Computed values

Calculations on Ti5Nb5Mo2 (C2/m) with r2SCAN meta-GGA yield an atomic volume of 17.2 Å^3/atom.

Calculations on Na3Sr5Nb4V4O24 (P1) with r2SCAN meta-GGA yield an atomic volume of 11.9 Å^3/atom.

Calculations on RhCu2Al4 (Cmmm) with DFT (PBEsol) yield an atomic volume of 14.2 Å^3/atom.

Calculations on AgSrCO3F (P-6m2) with DFT (PBEsol) yield an atomic volume of 14.8 Å^3/atom.

Calculations on BaLaFe2O5 (P4/mmm) (spins ferromagnetic) with DFT (PBEsol) yield an atomic volume of 12.7 Å^3/atom.

Calculations on W2MoTe6 (P3m1) with r2SCAN+rVV10 yield an atomic volume of 26.6 Å^3/atom.

Calculations on Mo2IrO6 (P-3m1) (external pressure of 7.5 GPa) with r2SCAN meta-GGA (remark: not the ground state) yield an atomic volume of 9.7 Å^3/atom.

Calculations on BaZn3Sb3 (P63/m) with r2SCAN+rVV10 yield an atomic volume of 30.6 Å^3/atom.

With r2SCAN meta-GGA, we obtain for PuHSe (P-6m2) an atomic volume of 17.8 Å^3/atom.

When Ag3In (Pm-3m) is measured, the volume is 17.79 Å³/atom (diffraction). Calculations on Ag3In (P63/mmc) with r2SCAN meta-GGA yield an atomic volume of 18.3 Å^3/atom.

When CdTiO3 (Pna21) is measured, the volume is 11.03 Å³/atom (diffraction). Calculations on cadmium titanate (CdTiO3) (Pna21) with HSE06 hybrid DFT yield an atomic volume of 11.0 Å^3/atom.

With DFT (PBEsol), we obtain for LaSc3As2P2 (Cmm2) (superlattice, 2/2 stacking) an atomic volume of 21.1 Å^3/atom.

With r2SCAN+rVV10, we obtain for AgGaP2S6 (C2) an atomic volume of 20.6 Å^3/atom.

With r2SCAN meta-GGA, we obtain for Ba2Cl3F13 (P1) an atomic volume of 18.6 Å^3/atom.

With r2SCAN+rVV10, we obtain for Hg8Cd7PtTe8Se8 (P1) an atomic volume of 30.9 Å^3/atom.

With HSE06+D3(BJ), we obtain for CdHgSb4S8 (C2/m) an atomic volume of 23.3 Å^3/atom.